Calculated properties

triclinic C10H6Cl2AgI4N2 (P-1)
functional: r²SCAN+D3(BJ)-ATM
DOS near E_F (about ±0.4 eV): 0.114 states/eV per atom

Sc8IrZn2 (C2/m)
functional: DFT (r2SCAN)
N(E_F) with SOC: 0.61 per eV per atom
E_coh (SOC): 4.14 eV per atom

monoclinic Cu1 S3 Sb1 Sr1 (P2_1/m)
functional: DFT (r2SCAN)
modulus of the copper nuclear quadrupole coupling e²Qq/h: 8.27 MHz
highest zero-field quadrupole resonance frequency of the Cu nuclei: 4.32 MHz
antimony electric field gradient (V_zz): -5.29 ×10²¹ V/m²
η of the EFG at Sb: 0.23
modulus of the antimony nuclear quadrupole coupling e²Qq/h: 69.5 MHz
highest zero-field quadrupole resonance frequency of the Sb nuclei: 20.6 MHz

rhombohedral Bi2 Ga3 In4 P5 (R3m)
functional: AM05
DOS near E_F (about ±0.4 eV): 0.378 states/eV per atom

tetragonal CuAlBr4 (copper(I) tetrabromoaluminate) (P-42c)
functional: hybrid DFT (HSE06)
calculated lowest direct bandgap: 4.11 eV
measured: optical gap 4.39 eV (powder, diffuse reflectance onset)

tetragonal Ba1 Ga1 Mg2 Si1 (I4mm)
functional: DFT (r2SCAN)
density of states at the Fermi level: 0.30 per eV per atom

Cd3STe2 (Imm2), -1% biaxial strain in the (001) plane
functional: Stillinger-Weber (force field)
volume: 30.3 Å³/atom

FeNi3Pt (P-1)
functional: DFT (r2SCAN)
Fe 3d contribution to N(E_F) in states per eV per Fe atom: 0.56
Ni 3d contribution to N(E_F) in states per eV per Ni atom: 0.88
Pt 5d contribution to N(E_F) in states per eV per Pt atom: 0.47

hexagonal B1 Ni2 Sc1 (P6_222)
functional: DFT (r2SCAN)
unscreened plasma frequency: 1.23 eV
Fermi-surface rms average of v_F: 1.95 ×10⁵ m/s
electrical resistivity times electron MFP: 71.5 ×10⁻¹⁶ Ω m²
lowest plasma frequency ω_p: 1.04 eV
maximum plasma frequency: 1.55 eV
ρ × λ (best axis): 54.4 ×10⁻¹⁶ Ω m²

tetragonal Ca1 Ir4 La1 Si4 (P4/mmm)
functional: DFT (r2SCAN)
unscreened Drude plasma energy: 4.15 eV
minimum Drude plasma frequency over polarization directions: 3.60 eV
first (lowest) plasmon energy: 16.45 eV
percentage of solar radiation absorbed by an opaque slab: 49 %
T_lum (film thickness 10 nm): 34 %
hyperbolic window width: 0.00 eV

CuSb6O8(SO4)2 (P-1)
functional: r²SCAN+rVV10
energy above the convex hull: 10 meV/atom
cohesive energy of the solid: 4.34 eV per atom
volumetric mass density: 5.10 g/cm3
E_form (SOC): -1.430 eV per atom

rhombohedral Al1 Ni8 Y3 (R3m)
functional: DFT (r2SCAN)
aluminum electric field gradient (V_zz): -0.43 ×10²¹ V/m²
η of the EFG at Al: 0.00
modulus of the aluminum nuclear quadrupole coupling e²Qq/h: 1.53 MHz
highest zero-field quadrupole resonance frequency of the Al nuclei: 0.460 MHz